Computed values

Crystal; Symmetry; Case; Functional; Remark; Result; lab value
monoclinic F2GeOSn; C2/m; -; r2SCAN+rVV10; -; "vibrational free energy at 50 K 43 meV/atom; vibrational free energy at 100 K 39 meV/atom; vibrational free energy at 200 K 22 meV/atom; vibrational free energy at 298 K -5 meV/atom; vibrational free energy at 600 K -127 meV/atom; vibrational free energy at 1000 K -347 meV/atom"; -
orthorhombic bismuth chromite; -; -; HSE06; not the ground state; "a-axis length 5.574 Å; unit-cell edge length b 7.712 Å; c 5.383 Å"; -
rhombohedral Ba2O8SrV2; R-3m; -; r2SCAN; -; electron effective mass 2.03 m_0; -
orthorhombic CuPd5Sc6; Immm; -; r2SCAN; -; "3d-projected electron count per Sc site in the occupied bands 1.8; EF-referenced center of mass of the occupied Sc 3d partial DOS -2.35 eV; 4d-projected electron count per Pd site in the occupied bands 9.3; EF-referenced center of mass of the occupied Pd 4d partial DOS -3.73 eV; 3d-projected electron count per Cu site in the occupied bands 9.7; EF-referenced center of mass of the occupied Cu 3d partial DOS -3.29 eV"; -
monoclinic Ce4Mn4O11; Pm; -; r2SCAN+U shifted to the HSE06 gap; -; "calculated optical absorption onset relative to Eg 0.28 eV; E_onset (direct absorption, α = 10/μm) 2.61 eV; direct contribution to the absorption coefficient at 589 nm 0.93 per μm; ideal solar cell efficiency η (thickness L = 0.5 μm, direct absorption) 19.1 %"; -
rhombohedral NbS2 (niobium disulfide); R-3m; -0.5% biaxial strain in the (0001) plane; rVV10; -; softest optical mode frequency at q = 0 (negative if unstable) 205.3 1/cm; -
Pb4Zr3TiO12; I4mm; Ti 2p core level, reference: titanium, in space group 194; r2SCAN; -; "binding energy relative to the valence band maximum 455.49 eV; core-level binding energy shift 1.69 eV; initial-state BE shift -0.13 eV; screening contribution to the core-level shift 1.82 eV"; -
monoclinic Ag3Cl8Pu; C2/m; -; r2SCAN+rVV10; -; "Ag 4d partial density of states at the Fermi level per eV per Ag atom 0.92; Pu 6d partial density of states at the Fermi level per eV per Pu atom 0.068; Pu 5f partial density of states at the Fermi level per eV per Pu atom 0.20; Cl 3p partial density of states at the Fermi level per eV per Cl atom 0.44"; -
tetragonal Cs2PtCl4 (cesium tetrachloroplatinate); P4/mmm; -; r2SCAN+rVV10; -; "C11 21.1 GPa; C12 4.5 GPa; C13 11.6 GPa; C33 25.0 GPa; C44 10.4 GPa; C66 6.4 GPa"; -
BaGa4Sn12; Im-3; -; r2SCAN; -; "modulus of rigidity 11.6 GPa; modulus of elasticity 32.3 GPa; lateral contraction ratio ν 0.39; mass per unit volume 6.50 g/cc; hydrostatic bulk modulus 49.1 GPa; universal elastic anisotropy (AU) 2.0"; -
orthorhombic Pd3SnY4; Pmm2; -; r2SCAN; -; "electric field gradient Vzz at Sn 2.67 ×10²¹ V/m²; EFG asymmetry parameter η at the Sn site 0.37"; -
SmScS3; Pnma; -; HSE06+D3; 4f levels left out; calculated minimum direct band gap 0.96 eV; -
trigonal CdMgSSe; P3m1; at 4 GPa; PBEsol; -; "softest optical mode frequency at q = 0 (negative if unstable) 42.13 1/cm; average lattice thermal conductivity at 300 K 4.258 W m-1 K-1; in-plane (⊥ c) lattice thermal conductivity at 300 K 4.842 W m-1 K-1; c-axis lattice thermal conductivity at 300 K 3.091 W m-1 K-1; direction-averaged lattice contribution to the thermal conductivity at 300 K with every element isotopically pure 4.322 W m-1 K-1"; -
orthorhombic indium tungstate; -; -; r2SCAN; -; V/N 18.7 A^3/atom; volume 18.38 Å³/atom (diffraction)
tetragonal BaPt2Y; P4/mmm; -; HSE06; -; calculated band gap 0.00 eV; -
cubic TiN(100)/cubic TaN(100); -; -; r2SCAN+rVV10; -; "work of interfacial separation 3.69 J/m^2; shortest distance across the interface 2.12 Å; contact potential difference (CPD) -0.16 eV"; -
cubic AgInMgPd; F-43m; -; r2SCAN; -; "density of states within about 0.2 eV of the Fermi energy 0.281 states/eV per atom; mean Fermi velocity ⟨vF⟩ 12.54 10⁵ m/s; ħω_p (directional average) 8.162 eV; bulk resistivity × MFP, directional mean 9.328 10⁻¹⁶ Ω m²"; -
C22H28N2O2S2; C2; -; r2SCAN + SOC; -; band gap Eg including spin-orbit coupling (r2SCAN) 3.18 eV; -
tetragonal Ba5Mn4O21Sm8; I4/m; -; r2SCAN+U shifted to the HSE06 gap; 4f levels left out; "E_onset (direct absorption, α = 1/μm) 3.98 eV; calculated optical absorption onset relative to Eg 0.82 eV; E_onset (direct absorption, α = 10/μm) 5.35 eV; direct contribution to the absorption coefficient at 589 nm 0.00 per μm; ideal solar cell efficiency η (thickness L = 0.5 μm, direct absorption) 0.6 %"; -
Ag2ZnSnTe4; I-4; holes; r2SCAN + SOC; The undoped crystal's own electrons and holes change the coefficient by 10 μV/K or more up to 10¹⁹ per cm³ at 600 K and up to 10¹⁹ at 900 K, and the second set's often at heavier doping and lower temperature too. Those values, of which some even have their sign reversed, hang on the gap, and on giving electrons and holes the same relaxation time. r2SCAN usually makes a gap too narrow. HSE06 gives these bands a gap of 0.69 eV; "S at carrier concentration 1e+18 cm⁻³ and T = 300 K 397 μV/K; S at carrier concentration 1e+19 cm⁻³ and T = 300 K 224 μV/K; S at carrier concentration 1e+20 cm⁻³ and T = 300 K 95 μV/K; S at carrier concentration 1e+21 cm⁻³ and T = 300 K 32 μV/K"; -
Ga2V2O7; C2/m; (010) surface, 4.3 Å film; r2SCAN+rVV10; -; total magnetic moment per atom 0.18 μ_B/atom; -
lacroixite (AlFNaO4P); -; -; r2SCAN; -; "root mean square displacement (RMSD) of Na along the crystallographic a axis at 298 K 0.122 Å; root-mean-square displacement of sodium atoms along b at 298 K 0.074 Å; rms displacement of Na along c at 298 K 0.176 Å; root mean square displacement (RMSD) of Al along the crystallographic a axis at 298 K 0.064 Å; root-mean-square displacement of aluminum atoms along b at 298 K 0.062 Å; rms displacement of Al along c at 298 K 0.059 Å"; -
monoclinic C10H16MgO14; P2/m; -; r2SCAN+rVV10; -; "energy above the convex hull 81 meV/atom; E_coh 4.78 eV atom⁻¹; mass per unit volume 1.78 g/cc"; -
pre-perovskite lead titanate; -; Pb 4f7/2 core level; HSE06; -; binding energy relative to the valence band maximum 134.65 eV; -
NaCuO2; Pmmn; -; r2SCAN+U; -; "mass per unit volume 4.40 g/cc; decomposition energy ΔEd (compound minus competing phases) 15 meV/atom"; -
cubic K3AlF6 (potassium hexafluoroaluminate); Fm-3m; hole-type charge carriers; r2SCAN + SOC; The holes are so heavy that they may hop rather than move in bands, which the calculation assumes; "S at carrier concentration 1e+18 cm⁻³ and T = 600 K 894 μV/K; S at carrier concentration 1e+19 cm⁻³ and T = 600 K 696 μV/K; S at carrier concentration 1e+20 cm⁻³ and T = 600 K 497 μV/K; S at carrier concentration 1e+21 cm⁻³ and T = 600 K 298 μV/K"; -
orthorhombic Be3Se4Zn; Pmn2_1; (230) face; r2SCAN+rVV10; -; surface energy σ 0.60 J/m^2; -
trigonal CdCl6InTl; P312; -; PBEsol; -; bulk elastic modulus 20 GPa; -
tetragonal AsCuGa2Se2; I-4m2; n-type carriers; r2SCAN + SOC; The undoped crystal's own electrons and holes change the coefficient by 10 μV/K or more up to 10¹⁸ per cm³ at 600 K and up to 10¹⁹ at 900 K, and the second set's often at heavier doping and lower temperature too. Those values hang on the gap, and on giving electrons and holes the same relaxation time. r2SCAN usually makes a gap too narrow. HSE06 gives these bands a gap of 0.82 eV; maximum power factor divided by relaxation time at 600 K with a Seebeck coefficient magnitude of at least 100 μV/K 2.4 ×10¹⁰ W/(m K² s); -
NiAs-type MgSe; P63/mmc; +2% biaxial strain in the (0001) plane; vdW-DF-C09; -; V/N 21.4 A^3/atom; -
tetragonal Br2Cs2I2Mg; I4/mmm; -; r2SCAN+rVV10; -; "shortest Mg–Br bond length 2.65 Å; shortest Mg–I bond length 2.90 Å; shortest Cs–Br bond length 3.54 Å"; -
hexagonal CuScSi; P-62m; -; HSE06 + SOC; -; "intrinsic Seebeck coefficient at 300 K with DOS scattering -7 μV/K; intrinsic Seebeck coefficient at 600 K with DOS scattering -13 μV/K; intrinsic Seebeck coefficient at 900 K with DOS scattering -11 μV/K"; -